Calculated properties

DFT-r2SCAN predicts that scandium nickel selenide (Sc6NiSe2) (space group No. 189) has a μ_0M of 0.089 T and a spin polarization at the Fermi level of -18 %. DFT-r2SCAN gives gadolinium copper antimonide (Gd3Cu3Sb4) (space group No. 220) a μ_0M of 0.37 T. DFT-r2SCAN predicts that the Co-Pt-Al compound CoPtAl2 (space group No. 123) has a μ_0M of 0.20 T and a spin polarization at the Fermi level of 22 %. DFT-r2SCAN predicts that calcium silver oxide (Ca4AgO5) (space group No. 87) has a μ_0M of 0.015 T and a spin polarization at the Fermi level of -60 %. r2SCAN+U predicts that lithium magnesium manganese oxide (Li2Mg3MnO6) (space group No. 12) has a μ_0M of 0.33 T. DFT-r2SCAN predicts that lanthanum iron carbide (La2Fe14C) (space group No. 136) has a μ_0M of 1.68 T and a spin polarization at the Fermi level of -35 %. Experiment gives La2Fe14C (phase not stated) a saturation moment per atom of 1.62 μB (4.2 K, applied field up to 7 T). DFT-r2SCAN predicts that iron germanide (FeGe) (space group No. 139) has a μ_0M of 0.96 T and a spin polarization at the Fermi level of -34 %. Experiment gives FeGe (cubic B20, P213) a saturation moment per atom of 0.5 μB. r2SCAN+U gives La4MnSi3O13 (space group No. 173) a μ_0M of 0.21 T. DFT-r2SCAN predicts that strontium cerium plutonium nitride (SrCePuN3) (space group No. 11) has a μ_0M of 0.57 T. DFT-r2SCAN predicts that HfMn2Pt9 (space group P4/mmm) has a μ_0M of 0.59 T and a spin polarization at the Fermi level of 25 %. r2SCAN+U gives francium plutonium chloride (Fr3Pu2Cl8) (space group No. 2) a μ_0M of 0.24 T. r2SCAN+rVV10 predicts that MnNb3Se8 (space group P-6m2) has a μ_0M of 0.11 T and a spin polarization at the Fermi level of -70 %.